Simulation summary

NiAs$_{2}$O$_{6}$ in P-31m by r2SCAN+U -> D$_{calc}$ 5.76 g cm⁻³, E$_{hull}$ (compound itself excluded from the hull) -52 meV per atom
V-Mo-Cr compound V$_{2}$MoCr in F-43m, biaxial ε$_{∥}$ = +1.5%, (001) plane by r2SCAN -> D$_{calc}$ 7.684 g cm⁻³, avg. NN distance r$_{NN}$ 2.598 Å, d$_{min}$(Cr–first shell) 2.598 Å, longest Cr bond length in the first coordination shell 2.598 Å, lattice strain Δd/d$_{0}$ of the (001) planes -1.234 %
Ca$_{4}$Al$_{2}$Sb$_{2}$Te$_{3}$ in P6$_{3}$/mmc by r2SCAN+rVV10 -> D$_{calc}$ 4.21 g cm⁻³, cohesive energy E$_{c}$ 3.95 eV per atom
Y-Ni-In compound YNiIn in P-62m by r2SCAN -> D$_{calc}$ 7.26 g cm⁻³, E$_{hull}$ (compound itself excluded from the hull) 3 meV per atom, cohesive energy E$_{c}$ 4.27 eV per atom, electronic DOS g(E$_{F}$) 0.89 per eV per atom
La3BiO2Se in R3m by r2SCAN+rVV10 -> D$_{calc}$ 7.02 g cm⁻³, E$_{hull}$ (compound itself excluded from the hull) 122 meV per atom, cohesive energy E$_{c}$ 6.06 eV per atom
ScInS3 in Cmc21 by r2SCAN+rVV10 -> D$_{calc}$ 3.65 g cm⁻³, E$_{hull}$ (compound itself excluded from the hull) 52 meV per atom, cohesive energy E$_{c}$ 4.64 eV per atom
BeSiP$_{2}$ in Pna2$_{1}$ by r2SCAN+rVV10 -> D$_{calc}$ 2.48 g cm⁻³, E$_{hull}$ (compound itself excluded from the hull) 13 meV per atom, cohesive energy E$_{c}$ 4.39 eV per atom
amorphous hafnium aluminum scandium oxynitride (Hf$_{0.74}$Al$_{0.17}$Sc$_{0.09}$O$_{1.431}$N$_{0.293}$) by r2SCAN+rVV10 (remark: a learned potential made the glass) -> material density 8.561 g cm⁻³, E-modulus 163.787 GPa, average number of nearest neighbors per cation 6.014, mean nearest-neighbour bond distance 2.089 Å, formation energy per atom -3.302 eV per atom
Cd$_{4}$Nb$_{2}$O$_{9}$ (cadmium niobium oxide) in P-3c1 by r2SCAN -> D$_{calc}$ 6.64 g cm⁻³, E$_{hull}$ (compound itself excluded from the hull) -4 meV per atom, cohesive energy E$_{c}$ 4.92 eV per atom
Cr-Fe-Ru compound CrFe$_{2}$Ru in P4/mmm by r2SCAN -> D$_{calc}$ 8.59 g cm⁻³
amorphous As42Se35Te23 by r2SCAN+rVV10 (remark: a learned potential made the glass) -> material density 4.828 g cm⁻³, E-modulus 17.668 GPa, CN_avg 2.450, mean nearest-neighbour bond distance 2.520 Å, formation energy per atom 0.028 eV per atom
amorphous Ge$_{0.46}$Te$_{0.3}$Sb$_{0.19}$As$_{0.05}$ by r2SCAN+rVV10 (remark: a learned potential made the glass) -> material density 5.57 g cm⁻³
Ba$_{2}$C$_{3}$ (barium carbide) in Pnnm by r2SCAN -> D$_{calc}$ 4.41 g cm⁻³, E$_{hull}$ (compound itself excluded from the hull) -45 meV per atom, cohesive energy E$_{c}$ 5.53 eV per atom
ferberite (FeWO4) in P2/c by r2SCAN+U+rVV10 -> D$_{calc}$ 7.54 g cm⁻³, E$_{hull}$ (compound itself excluded from the hull) -84 meV per atom [experimental value: density = 7.51 g/cm³ (ferberite, 298 K)]
AuGeNbO5 in P21/c by r2SCAN+rVV10 -> D$_{calc}$ 6.94 g cm⁻³, E$_{hull}$ (compound itself excluded from the hull) 80 meV per atom, cohesive energy E$_{c}$ 5.55 eV per atom
Sc3MnCo8 in R3m by r2SCAN -> D$_{calc}$ 6.85 g cm⁻³
amorphous In$_{0.45}$Sn$_{0.24}$Ga$_{0.21}$Ge$_{0.1}$O$_{1.67}$ by r2SCAN+rVV10 (remark: a learned potential made the glass) -> material density 6.316 g cm⁻³, E-modulus 107.165 GPa, average number of nearest neighbors per cation 5.455, mean nearest-neighbour bond distance 2.059 Å, formation energy per atom -1.821 eV per atom
SrPtIn2 in Cmcm by r2SCAN -> D$_{calc}$ 8.65 g cm⁻³, E$_{hull}$ (compound itself excluded from the hull) -33 meV per atom, cohesive energy E$_{c}$ 3.87 eV per atom, electronic DOS g(E$_{F}$) 0.41 per eV per atom
In$_{3}$BiO$_{7}$ (indium bismuth oxide) in Cmcm by r2SCAN -> D$_{calc}$ 7.829 g cm⁻³, avg. NN distance r$_{NN}$ 2.132 Å, a 7.307 Å, b 10.38 Å, lattice parameter c 7.447 Å, average first-shell bond length around the In site 2.313 Å
Rb$_{2}$Te$_{5}$ (rubidium telluride) in C2/m by r2SCAN -> D$_{calc}$ 4.758 g cm⁻³, avg. NN distance r$_{NN}$ 3.101 Å, a 11.70 Å, b 9.285 Å, lattice parameter c 5.828 Å, ∠(a, c) of the conventional cell 116.9 ° [experimental value: a = 12.144, b = 9.124, c = 5.75 Å (experimental cell quoted from ICSD 30734, on the paper's own axes)]
ScPtSi (scandium platinum silicide) in Pnma by r2SCAN -> D$_{calc}$ 8.96 g cm⁻³, E$_{hull}$ (compound itself excluded from the hull) -56 meV per atom, cohesive energy E$_{c}$ 6.06 eV per atom, electronic DOS g(E$_{F}$) 0.37 per eV per atom
AgTe$_{5}$ (silver telluride) in P-1 by optB86b-vdW -> D$_{calc}$ 6.77 g cm⁻³, E$_{hull}$ (compound itself excluded from the hull) 86 meV per atom, electronic DOS g(E$_{F}$) 0.47 per eV per atom
amorphous S$_{0.66}$Te$_{0.21}$In$_{0.13}$ by r2SCAN+rVV10 -> material density 3.814 g cm⁻³, CN_avg 2.640, mean nearest-neighbour bond distance 2.462 Å
amorphous Fe30Co27Cr27Nb16 by r2SCAN (remark: a learned potential made the glass; some cells are partly ordered) -> material density 7.85 g cm⁻³
Ti3RhAl3Sn2 in P-62m by r2SCAN -> D$_{calc}$ 5.901 g cm⁻³, avg. NN distance r$_{NN}$ 2.600 Å, a 6.890 Å, lattice parameter c 3.866 Å, mean bond length between the Ti site and its 11 nearest neighbours 2.980 Å
Mn$_{6}$Ti$_{8}$O$_{25}$ (manganese titanium oxide) in Pm-3m by r2SCAN+rVV10 -> D$_{calc}$ 3.74 g cm⁻³, cohesive energy E$_{c}$ 6.11 eV per atom
Cu$_{2}$CdSnSeS$_{3}$ in Cm by r2SCAN -> D$_{calc}$ 5.04 g cm⁻³, E$_{hull}$ (compound itself excluded from the hull) 17 meV per atom, cohesive energy E$_{c}$ 3.44 eV per atom
Mg-Co-Cu compound Mg$_{2}$CoCu$_{3}$ in P-43m by r2SCAN -> D$_{calc}$ 5.92 g cm⁻³, cohesive energy E$_{c}$ 3.36 eV per atom, electronic DOS g(E$_{F}$) 0.456 per eV per atom
NbTa3B4 in Pmm2 by r2SCAN -> D$_{calc}$ 12.48 g cm⁻³, avg. NN distance r$_{NN}$ 2.143 Å, a 3.158 Å, b 3.286 Å, lattice parameter c 8.707 Å, mean bond length between the Nb site and its 7 nearest neighbours 2.433 Å
amorphous Sn$_{0.53}$Zn$_{0.31}$W$_{0.16}$O$_{1.85}$ by r2SCAN+rVV10 (remark: a learned potential made the glass) -> material density 6.348 g cm⁻³, E-modulus 93.845 GPa, average number of nearest neighbors per cation 5.297, mean nearest-neighbour bond distance 2.014 Å, formation energy per atom -1.811 eV per atom
Mo2Ni in I4/mcm by r2SCAN -> D$_{calc}$ 9.944 g cm⁻³, avg. NN distance r$_{NN}$ 2.479 Å, a 5.919 Å, lattice parameter c 4.777 Å, mean bond length between the Mo site and its 15 nearest neighbours 2.880 Å
BaFePdAs$_{2}$ (barium iron palladium arsenide) in P3m1 by r2SCAN -> D$_{calc}$ 6.45 g cm⁻³, E$_{hull}$ (compound itself excluded from the hull) 137 meV per atom, cohesive energy E$_{c}$ 3.94 eV per atom, electronic DOS g(E$_{F}$) 0.37 per eV per atom